Q: What does r2SCAN give for PtIn6Ga2O8 (Fm-3m)?
A: The dimensionless Fröhlich coupling strength for electrons is 0.472, the polaron binding energy for electrons is 27 meV, the polaronic electron mass is 0.15 m0, the Fröhlich α (holes) is 3.29, the h⁺ polaron binding energy is 199 meV and the average LO phonon energy is 58 meV.

Task: estimate the r2SCAN result for PtBi2S (R-3m).
Answer: reflectance at 450 nm 62 %, reflectance at 550 nm 64 %, reflectance at 633 nm 60 % and reflectance at 650 nm 59 %

Q: What does HSE06 give for NbCaO₃ (#167)?
A: The largest absolute integrated magnetization in any Nb atomic sphere is 0.47 μB.

Task: estimate the PBEsol result for Ca3Sc4O9 (C2/m).
Answer: bulk modulus K 151 GPa

Q: What does r2SCAN give for PuCe₃Ca₂N₆ (#12)?
A: The magnetic moment per atom is 0.50 Bohr magnetons per atom.

Task: estimate the r²SCAN+rVV10 result for Ru₂K₄OCl₁₀ (#139).
Answer: mean net atomic charge of K from Bader analysis 0.87 e, mean net atomic charge of Ru from Bader analysis 1.48 e, mean net atomic charge of O from Bader analysis -0.75 e and mean net atomic charge of Cl from Bader analysis -0.57 e

Task: estimate the HSE06 result for cubic BAs (F-43m) (remark: without LO-TO splitting).
Answer: ω_max(Γ) 720 cm⁻¹
As measured, it has a highest zone-centre phonon of 697.7 cm⁻¹ (zinc blende, single crystal, Raman spectroscopy).

Task: estimate the r²SCAN+rVV10 with HSE06 band edges result for Mg on Ga's site in GaAl3Sb4 (P-43m) (in the growth that favours it most).
Answer: formation energy with the Fermi level at midgap 0.38 eV

Task: estimate the r²SCAN+rVV10 result for R-3m RbErO2(10-14) on P2/c GdTaO4(010).
Answer: ideal work of separation 0.92 J/m^2, shortest nearest-neighbour distance across the interface 2.24 angstrom and interface dipole -2.12 eV

Task: estimate the r²SCAN with HSE06 band edges result for the point defect Nᵢ in 2H β-CuSCN.
Answer: no. of unpaired e⁻ (charge 0) 1, no. of unpaired e⁻ (charge -1) 0.00, no. of unpaired e⁻ (charge -2) 1 and no. of unpaired e⁻ (charge -3) 0.00

Q: What does r²SCAN+rVV10 give for Cu2Ga2Te3Se (C2) (at 300 K)?
A: The κ_lat (a axis) is 10 W/m-K, the κ_lat (b axis) is 9.8 W/m-K and the phonon thermal conductivity parallel to c is 9.8 W/m-K.

Q: What does PET-MAD-S 1.6 (machine-learned potential) give for CsRbS (F-43m)?
A: The V/N is 42.3 Å³ per atom.

Q: What does HSE06 give for AgPd₂V (#123)?
A: The enthalpy of formation is -0.21 eV per atom.

Q: What does r²SCAN+rVV10 give for Ag4BiF7 (C2/m)?
A: The 4d-projected electron count per Ag site in the occupied bands is 9.9, the Ag 4d-band center vs. VBM (occupied states) is -1.73 eV, the 6s-projected electron count per Bi site in the occupied bands is 1.8, the Bi 6s-band center vs. VBM (occupied states) is -8.10 eV, the 6p-projected electron count per Bi site in the occupied bands is 1.0 and the Bi 6p-band center vs. VBM (occupied states) is -5.54 eV.

Q: What does PET-OMat-S (machine-learned potential) give for orthorhombic PtGe (+3% biaxial strain in the (001) plane, other dimensions held)?
A: The lowest Γ-point phonon frequency excluding acoustic modes (imaginary reported as negative) is -26.74 cm⁻¹.

Q: What does HSE06 give for CuHo₂Ge₄O₁₂ (#2) (remark: 4f levels left out)?
A: The calculated minimum direct energy gap is 4.67 eV.

Q: What does HSE06 give for Zn₄PS₂Cl (#82)?
A: The enthalpy of formation is -0.80 eV per atom.

Task: estimate the PBEsol result for AlGa₂Zr₆ (#189).
Answer: lowest Γ-point phonon frequency excluding acoustic modes (imaginary reported as negative) 90.26 cm⁻¹, ab-plane electron-phonon resistivity at room temperature 173.2 μΩ cm, phonon-limited resistivity along the c axis at room temperature 56.80 μΩ cm, dimensionless electron–phonon coupling λel-ph 0.660 and electron mean free path at room temperature 1.605 nm

Task: estimate the r²SCAN + SOC result for holes in ULi₄O₅ (#87).
Answer: thermopower at room temperature for a doping level of 1e+18 cm⁻³ 611 μV/K, thermopower at room temperature for a doping level of 1e+19 cm⁻³ 414 μV/K, thermopower at room temperature for a doping level of 1e+20 cm⁻³ 228 μV/K and thermopower at room temperature for a doping level of 1e+21 cm⁻³ 115 μV/K

Q: What does PET-OMat-S (machine-learned potential) give for AuRh₂ (#164)?
A: The V/N is 15.4 Å³ per atom.

Task: estimate the r²SCAN+rVV10 result for α-Cs₃Sb₂Cl₉ (#164).
Answer: Pugh ratio (K/G) 1.84, longitudinal acoustic velocity 2.75 km/s, S-wave velocity VS 1.55 km/s, vm 1.72 km/s, ΘD 161 K and κ_min 0.32 W/m-K

Task: estimate the r2SCAN result for Sn₄PtPd₃La₂ (#115).
Answer: D(EF) 0.54 per eV per atom

Task: estimate the r²SCAN+rVV10 with HSE06 band edges result for PtO₂(110) on RuAs₂(101).
Answer: valence band lineup (film measured from the substrate) -0.77 eV and conduction band lineup (film measured from the substrate) 0.34 eV

Task: estimate the r²SCAN+U result for Ta₂CrCa₂O₈ (#2).
Answer: elastic modulus c45 8.9 GPa, elastic modulus c46 1.8 GPa and elastic modulus c56 0.4 GPa